Calculated properties

compound; space group; case; functional; remark; result; experimental value
BiGeTe3; No. 11; point defect Si_Bi, 25% Si; r2SCAN+rVV10; -; density of states within about 0.4 eV of the Fermi level 0.457 states/eV per atom; -
Bi4O12Ti3; No. 220; -; r2SCAN+U, harmonic; -; "lowest optical phonon at Γ (negative if imaginary) by r2SCAN+U 52 cm⁻¹; highest phonon at Γ without the LO shift by r2SCAN+U 825 cm⁻¹; lowest phonon among the waves that double the cell (negative if imaginary) by r2SCAN+U 41 cm⁻¹; most imaginary phonon (negative, or 0 if there is none) by r2SCAN+U 0 cm⁻¹; top of the phonon spectrum by r2SCAN+U 831 cm⁻¹; mean phonon frequency by r2SCAN+U 326 cm⁻¹"; -
Rb2S2SeTi; No. 2; -; r2SCAN+rVV10; -; "electron density of states mass 11 m_e; effective density of conduction states at 300 K 9.8e+20 per cm³; distance to the next conduction band 0.78 eV; hole mass 5.1 m_e; hole density of states mass 8.5 m_e; effective density of valence states at 300 K 6.2e+20 per cm³"; -
Li2Pt(IO3)6; P3; Zn on Li's site, site 1a at 0 0 0; HSE06; -; "transition level above valence band (+1/0) 2.44 eV; transition level below conduction band (+1/0) 1.10 eV; transition level above valence band (0/-1) 2.60 eV; transition level below conduction band (0/-1) 0.94 eV"; -
C7H8Cl3N4ORe; P-1; -; r2SCAN+rVV10; -; volume 11.8 Å³ per atom; volume 12.35 Å³/atom (293 K, diffraction)
C4H12N2O13Si6; C2/c; -; r2SCAN+rVV10; -; "field gradient Vzz (N) -4.19 ×10²¹ V/m²; field gradient's asymmetry (N) 0.69; quadrupole coupling size (N) 2.07 MHz; highest NQR line (N) 1.91 MHz"; -
Si3N4 glass; -; point defect Se_Si, mean over sites; r²SCAN; "the same calculation in HSE06 failed its lab check in oxides; a learned potential made the glass"; "transition level above valence band (+1/0) -0.04 eV; transition level above valence band (0/-1) 1.50 eV"; -
Ag5BiTe6; No. 12; -; r2SCAN+rVV10; -; states at Fermi level with spin-orbit coupling 0.54 per eV per atom; -